With r2SCAN, we obtain for the 119Sn Mössbauer spectrum of BaIn$_{2}$Sn$_{2}$ (space group #139) a mean isomer shift against CaSnO3 or SnO2 of 2.41 mm/s.
With r2SCAN+rVV10, we obtain for KAg$_{2}$Zn$_{2}$Cl$_{7}$ (space group #155) an energy above hull of 124 meV/atom, a cohesive energy of 2.86 eV/atom and a density of 2.54 g/cm³.
Calculations on CsAuI$_{2}$Br (space group #139) with r2SCAN+rVV10 yield an electron mass (in the ab plane) of 0.13 m_e.
With r2SCAN+rVV10, we obtain for titanium disulphide (TiS$_{2}$) (space group #166) a shear modulus of 20.3 GPa, a Young's modulus of 52.1 GPa, a Poisson ratio of 0.28, a density of 3.11 g/cm³, a hydrostatic bulk modulus of 31.2 GPa and a universal anisotropy index of 15. Measurements on TiS2 (P-3m1) find a bulk modulus of 45.9 GPa (by x-ray diffraction under pressure). Measurements on TiS2 (hexagonal, P-3m1) find a density of 3.22 g/cm³.
Calculations on a largely disordered NiZr gate electrode on a-ZrO$_{2}$ with r2SCAN (remark: a learned potential made the glass) yield a work function of the parted electrode of 3.449 eV and a unrelaxed work of separation of 3.840 J/m².
Calculations on cubic strontium dichloride with r2SCAN + spin-orbit coupling yield a valence spin splitting of 0.00 meV, a valence spin splitting coefficient α of 0.00 eV Å, a conduction spin splitting of 0.00 meV and a conduction spin splitting coefficient α of 0.00 eV Å.
With HSEsol, we obtain for the (010) surface of Sr$_{2}$PdIn$_{2}$ (space group #12) (8.8 Å slab) (remark: doubtful: it includes the strain energy of another functional's geometry) a surface energy of 0.75 J/m².
With r2SCAN, we obtain for Ca5LaIn6 (space group Cmmm) a formation energy of -0.59 eV per atom.
With HSE06, we obtain for n-type carriers in Tb$_{3}$WB$_{7}$ (space group #63) a Seebeck coefficient at 600 K (doping 1e+18 per cm³) of -9 μV/K, a Seebeck coefficient at 600 K (doping 1e+19 per cm³) of -10 μV/K, a Seebeck coefficient at 600 K (doping 1e+20 per cm³) of -17 μV/K and a Seebeck coefficient at 600 K (doping 1e+21 per cm³) of -46 μV/K.
With HSEsol, we obtain for ZrFePd$_{2}$ (space group #139) an elastic constant C13 of 136.1 GPa, an elastic constant C33 of 275.8 GPa, an elastic constant C44 of 85.25 GPa, a largest spin moment on one atom of 3.335 μB, a Poisson's ratio (Hill average) of 0.327 and a longitudinal speed of sound in a polycrystal of 5.121 km/s.
With r2SCAN, we obtain for LaRu$_{3}$B$_{2}$ (space group #191) a plasma energy of 4.5 eV, a root mean square Fermi speed of 0.42 ×10⁶ m/s, a coupling weighted logarithmic mean phonon energy of 14 meV, a coupling weighted root mean square phonon energy of 24 meV, a lambda times mean square phonon energy of 410 meV² and a phonon energy below which half of lambda lies of 15 meV.
Calculations on P4$_{2}$/mnm GeO$_{2}$(100) grown on F-43m GaN(100) with r2SCAN+rVV10 with HSE06 band edges yield a valence offset (film less substrate) of -1.33 eV and a conduction offset (film less substrate) of -0.59 eV.
With r2SCAN, we obtain for NbVNi$_{2}$ (space group #123) a volume of 12.8 Å³ per atom.
With rVV10, we obtain for a freestanding sheet of ZrPtSSe$_{3}$ (space group #8) (1-layer slab) (remark: doubtful) a surface electron affinity of 4.95 eV.
Calculations on NiAs-type chromium monoantimonide (space group #194) with r2SCAN yield a calculated band gap with spin-orbit coupling of 0.00 eV. When it is measured, the band gap is 0 eV (a metal, no gap).
With r2SCAN, we obtain for the (010) surface of LaRhSi$_{2}$ (space group #63) (terminated by a half-occupied layer of Si over La and, on the other side, terminated by a half-occupied layer of Si over Si) a mean surface energy of 1.57 J/m² and a mean tensile surface stress averaged over directions of 0.0 N/m.
Calculations on Hf$_{2}$NbTe$_{6}$ (space group #162) with rVV10 yield a bulk modulus of 32 GPa.
Calculations on MoNi$_{5}$ (space group #65) with MACE-MPA-0 (machine-learned potential) yield a shear modulus (Hill average) of 94.25 GPa, a Young's modulus (Hill average) of 245.0 GPa, a Poisson's ratio (Hill average) of 0.300, a longitudinal speed of sound in a polycrystal of 5.960 km/s, a transverse speed of sound in a polycrystal of 3.187 km/s and an elastic Debye temperature of 468.0 K.
With r2SCAN+U with the gap of HSE06, with independent particles, we obtain for MnSc$_{2}$O$_{4}$ (space group #227) a film's extinction coefficient k at 365 nm of 0.00 and a film's refractive index n at 365 nm of 2.07.
Calculations on VWZr$_{2}$C$_{4}$ (space group #166) with MACE-MPA-0 (machine-learned potential) yield a volume of 11.3 Å³ per atom.
With r2SCAN+rVV10, we obtain for Cu$_{2}$TiF$_{8}$ (space group #12) (remark: has imaginary modes; without LO-TO splitting) a highest zone-center phonon of 647 cm⁻¹.
Calculations on Co$_{2}$Pd$_{2}$AsP (space group #99) with r2SCAN yield a phonon-limited resistivity at 300 K of 27.0 μΩ cm.
With r2SCAN, we obtain for LiCoMnO$_{4}$ (space group #74) a largest atomic moment of 2.54 μB, a magnetisation of 0.00 T and a lead of parallel spins over the best other order of -3 meV per magnetic atom.
Calculations on TiCu4Al (space group Cmmm) with PBEsol yield a formation energy of -0.22 eV per atom.
Calculations on AgBe2AlO4 (space group R-3m) with r2SCAN yield a volume of 8.8 Å³ per atom.
Calculations on cubic perovskite CsVF$_{3}$ with r2SCAN+U yield a mean Bader basin volume (Cs) of 28.2 Å³, a mean Bader basin volume (V) of 10.6 Å³ and a mean Bader basin volume (F) of 13.3 Å³.
Calculations on ZrPdAl$_{2}$ (space group #63) with r2SCAN yield a states at the Fermi level per eV per atom of its element (Zr 4d) of 0.83, a states at the Fermi level per eV per atom of its element (Pd 4d) of 0.15 and a states at the Fermi level per eV per atom of its element (Al 3p) of 0.16.
Calculations on melt-quenched amorphous Si$_{23.2}$Al$_{10.2}$Ti$_{2.9}$O$_{56.1}$N$_{7.6}$ with r2SCAN (remark: a learned potential made the glass) yield a formation energy of -2.711 eV/atom.
Calculations on Ti$_{2}$CoZn$_{2}$ (space group #139) with r2SCAN yield a formation energy of -0.22 eV per atom.
Calculations on Li on Zn's site in Mg2CdZnS4 (space group I-42m) with r2SCAN with HSE06 band edges yield an emission width at 300 K (electron capture at charge 0) of 0.49 eV.
With r2SCAN-L, we obtain for ZnPbSn$_{4}$N$_{2}$ (space group #187) a density of states within about 0.2 eV of the Fermi level of 0.307 states/eV per atom.
Calculations on BaEuCu$_{2}$Te$_{2}$F$_{2}$ (space group #99) with r2SCAN shifted to the HSE06 gap yield a refractive index at long wavelengths of 2.44, an electronic permittivity of 5.96, a refractive index at 589 nm of 2.63, a birefringence at long wavelengths of 0.133, a birefringence at 589 nm of 0.182 and an onset of direct absorption at 1 per μm of 2.65 eV.